CdCr2SeS3 (Imm2)
functional: r2SCAN meta-GGA
volume: 20.2 Å³ per atom

Ag2ScGaS4 (No. 82)
functional: r2SCAN meta-GGA
remark: without LO-TO splitting
top optical phonon: 361 cm⁻¹

wurtzite-derived Mg2PN3, Cu_i, at the defect's most favorable μ limit
functional: r²SCAN with HSE06 band edges
formation energy with Fermi level at valence band top (charge +2): 1.49 eV
formation energy with Fermi level at valence band top (charge +1): 2.41 eV
formation energy with Fermi level at valence band top (charge -1): 10.52 eV

Sr2LaBiO6 (R-3)
functional: r2SCAN meta-GGA
rms displacement along one axis at 0 K (Sr): 0.045 Å
rms displacement along one axis at 0 K (La): 0.033 Å
rms displacement along one axis at 0 K (Bi): 0.027 Å
rms displacement along one axis at 0 K (O): 0.065 Å

cubic K2TeBr6
functional: r²SCAN+SOC
r2SCAN gap with the coupling: 1.91 eV
measured: K2TeBr6 (P21/c): optical gap = 2.17 eV (optical)

Mg4ScS5 (I4/mmm)
functional: r2SCAN meta-GGA
electrons per atom (filled shells, Sc 3d): 2.0
electrons per atom (filled shells, S 3p): 5.3
band centre from the Fermi level (filled shells, S 3p): -5.51 eV

Pt2NiAgCo8 (P2/m), on the lattice of Pt2NiAgCu8
functional: HSE06 hybrid DFT
calculated band gap: 0.00 eV

Ag6(PF6)F6 (No. 148)
functional: r2SCAN meta-GGA
remark: may be too low, without LO-TO splitting
highest phonon frequency: 796 cm-1

Mg3Ni4In2 (P-3m1)
functional: r2SCAN meta-GGA
absorption of a small sphere in water (400 to 700 nm): 18 μm²/μm³
absorption of a small sphere in water (700 to 1350 nm): 8.1 μm²/μm³

Ge2SeS (Pmc21), Se vacancy
functional: r²SCAN+rVV10 with HSE06 band edges
unpaired electrons (charge +2): 0.00
unpaired electrons (charge +1): 1
unpaired electrons (charge 0): 0.00

KAg2SbS3 (No. 2)
functional: r2SCAN meta-GGA
volume: 25.1 Å³ per atom
measured: volume = 24.70 Å³/atom (293 K, diffraction)

NdIr2Ge2 (No. 129)
functional: r2SCAN meta-GGA
nearest neighbours (Ir–Ge): 2.44 Å
nearest neighbours (Nd–Ir): 3.24 Å